DFT results

r2SCAN+rVV10 predicts that the BaMg₂Bi₂(0001) (P-3m1)/indium phosphide (111)A (F-43m) interface, lattice match 2 has an ideal work of separation (W_sep) of 1.04 J/m^2, a shortest film–substrate distance of 2.63 Å and a potential step due to the interface dipole of -0.479 eV.

r2SCAN+rVV10 gives orthorhombic Co₂Sb₂Se₅ (Pmc2₁) (spin-restricted) a ρ of 6.65 g/cm³, an E_coh of 3.45 eV/atom and a DOS at the Fermi level of 0.268 per eV per atom.

DFT (r2SCAN) gives tetragonal ZrCu₂ (I4/mmm) a partial DOS of Zr 4d states at EF per eV and Zr atom of 0.81 and a partial DOS of Cu 3d states at EF per eV and Cu atom of 0.071.

PET-OMAD-S+D3(BJ) (machine-learned potential) gives InGa3Al2Sb6 (C222) a bulk modulus K of 52 GPa.

DFT (PBEsol) predicts that cubic PdIn (Pm-3m) has a formation energy from the elements of -0.53 eV/atom. When it is measured, the formation enthalpy is -122.8 kJ/mol (powder, 320 K, liquid-tin solution calorimetry).

DFT (r2SCAN) predicts that orthorhombic TiPS (Immm) has a Ti-site Vzz of -1.37 ×10²¹ V/m², a η of the EFG at Ti of 0.16, a magnitude of the Ti quadrupole coupling constant of 8.16 MHz, a highest nuclear quadrupole resonance frequency of titanium of 1.74 MHz, a P-site Vzz of 6.97 ×10²¹ V/m² and a η of the EFG at P of 0.50.

r2SCAN+rVV10 gives rhodium(001)/lanthanum aluminate (10−14) (rhombohedral perovskite structure) an equilibrium interfacial distance d0 of 1.75 Å.

MACE-MPA-0 (machine-learned potential) predicts that cubic Cr₆GaGe (Pm-3) (+2.4% isotropic strain within the (001) plane) has a strain energy of 18.36 meV/atom and a half-trace of the in-plane stress tensor (compression negative) of 9.626 GPa.

PBEsol + spin-orbit coupling gives BaAuSn3 (I4mm) an unscreened plasma energy ħω_pl of 4.3 eV, an RMS Fermi speed of 0.89 ×10⁶ m/s, a density of states at the Fermi level for both spins of 0.25 per eV per atom, an Eliashberg coupling constant λ of 0.33, a transport e-ph coupling strength (λtr) of 0.33 and a median phonon energy weighted by α_tr²F(ω)/ω of 8.1 meV.

DFT (r2SCAN) gives orthorhombic La₂Mg₄RhPd (Amm2) a La 5d electron count per atom (filled states) of 2.6, a normalized first moment of the occupied La 5d projected density of states about EF of -1.83 eV, a La 4f electron count per atom (filled states) of 0.2, a normalized first moment of the occupied La 4f projected density of states about EF of -1.51 eV, a Rh 4d electron count per atom (filled states) of 8.7 and a normalized first moment of the occupied Rh 4d projected density of states about EF of -2.25 eV.

DFT (PBEsol) predicts that tetragonal KBiNb₂O₆ (I-42m) has a formation energy from the elements of -2.21 eV/atom.

DFT (PBEsol) gives CsC2N2Br (R-3m) a calculated min. direct gap of 5.415 eV.